DFT (r2SCAN) predicts that Ag$_{2}$HgI$_{4}$ (space group I-42m) has a softest optical mode frequency at q = 0 (negative if unstable) of 27.75 cm-1.

Experiment gives GeO8Zr3 (I-42m) a volume of 10.91 Å³/atom (diffraction). SCAN gives GeO$_{8}$Zr$_{3}$ (space group P-43m) a volume per atom of 11 Å^3/atom.

DFT (r2SCAN) gives AlLiMgO$_{3}$ (space group Imm2) a calculated direct gap E$_{g}$^dir of 6.11 eV.

r²SCAN+U gives ZnVSiO5 (space group P-1) an elastic modulus c$_{24}$ of 18.6 GPa, an elastic modulus c$_{25}$ of 9.8 GPa, an elastic modulus c$_{26}$ of -23.4 GPa, an elastic modulus c$_{34}$ of 2.6 GPa, an elastic modulus c$_{35}$ of -12.1 GPa and an elastic modulus c$_{36}$ of 4.0 GPa.

hybrid DFT (HSE06) gives Ag$_{3}$Ga$_{2}$InSe$_{6}$(103) (space group I-4) (outermost layer 3 Se, subsurface In$_{2}$Ga, from the bulk band edges) a surface EA of 4.8 eV.

r²SCAN+rVV10 predicts that H$_{3}$Pd$_{4}$(10-14) (space group R-3m) has a γ$_{surf}$ of 1.1 J/m2.

HSE06+SOC gives As$_{4}$Be$_{2}$GeSn (space group I-4) an intrinsic thermopower at 900 K of 12 μV K⁻¹.

r²SCAN+rVV10 with HSE06 band edges gives the tetragonal CaO$_{2}$(001)/polar orthorhombic ZrO$_{2}$(100) heterojunction a valence band offset ΔE$_{v}$ (positive if lower in ZrO$_{2}$) of 0.77 eV.

DD-RSH-CAM gives oxygen on the fluorine site (O$_{\mathrm{F}}$) in AlF$_{3}$ (space group Cmcm) (4c (0, 0.03, 0.25)) a (0/+) charge transition level above the VBM of 5.68 eV, a (0/+) charge transition level below the CBM of 9.96 eV, a (-/0) charge transition level above the VBM of 9.31 eV and a (-/0) charge transition level below the CBM of 6.33 eV.

r²SCAN+rVV10 predicts that cubic LaSn$_{3}$(111) on a hexagonal Pr(0001) substrate has an ideal work of separation (W$_{sep}$) of 1.86 J/m2, a shortest nearest-neighbour distance across the interface of 3.13 Å and a Φ(LaSn$_{3}$) − Φ(Pr) of 0.380 eV.

In experiments on MgO (Fm-3m), the electronic permittivity is 3 (from n squared). In experiments on MgO (periclase, Fm-3m), the refractive index is 1.735 (at 589 nm). r²SCAN shifted to the HSE06 gap gives MgO (space group P42/mnm) a refractive index in the long-wavelength limit of 1.62, an ε$_{∞}$ of 2.61, a real part of the complex refractive index at 589 nm of 1.64, a double refraction at long wavelengths of 0.010, a birefringence at a wavelength of 589 nm of 0.012 and an Abbe coefficient of 43.

r²SCAN+rVV10 gives Cl$_{6}$K$_{2}$NaTl (space group P2$_{1}$/c) an average electron effective mass of 1.10 m0.